{"formula": "3R-Ta2CS2", "sg": "R-3m", "xc": "r2SCAN+rVV10", "electric field gradient (EFG) V_zz at sulfur nuclei [×10²¹ V/m²]": -1.67, "η_Q(S)": 0.00, "magnitude of the S quadrupole coupling constant [MHz]": 2.81, "S NQR frequency ν_NQR (highest line) [MHz]": 1.40}
{"formula": "titanium platinum nickel silicide (Ti₆PtNiSi₈)", "sg": "Pm", "case": "neutral Ni on the Si site (Ni_{Si}) (site 7 of 8), relative to the pure elements, supercell of 32 atoms", "xc": "optB86b-vdW", "remark": "doubtful: it includes the strain energy of another functional's geometry", "ΔE_f [eV]": -0.17}
{"formula": "amorphous Ti53Ga30Si17 oxide", "xc": "r2SCAN+rVV10", "remark": "a learned potential made the glass", "optical dielectric constant": 4.13, "zero-frequency dielectric constant": 18.5}
{"formula": "film of β-DyH₂(111) on cubic HfO₂(111)", "xc": "r2SCAN+rVV10 with HSE06 band edges", "remark": "this method failed a lab check: a barrier's change between two metals on one substrate; 4f levels left out", "E_c − E_F at the interface [eV]": 1.16, "E_F − E_v at the interface [eV]": 4.27}
{"formula": "ordered Na₀.₅Li₀.₅BeP", "sg": "P3̄m1", "case": "Ga substituting for Be (Ga_{Be}), on 1 of 8 sublattice sites", "xc": "HSE06 hybrid DFT", "remark": "doubtful: it includes the strain energy of another functional's geometry", "ΔE_sub [eV]": 1.44}
{"formula": "Zr-Ir-Sn compound Zr₆IrSn₂", "sg": "P6̄2m", "xc": "r2SCAN meta-GGA", "R at λ = 450 nm [%]": 47, "R at λ = 550 nm [%]": 49, "R at λ = 633 nm [%]": 54, "R at λ = 650 nm [%]": 55}
{"formula": "phenakite (Be₂O₄Si)", "expt.": "volume = 8.82 Å³/atom (diffraction)", "xc": "DFT (PBEsol)", "volume [A^3/atom]": 8.8}
{"formula": "Ca-Zn compound Ca₃Zn", "sg": "Pm3̄m", "xc": "r2SCAN meta-GGA", "volume [A^3/atom]": 32.4}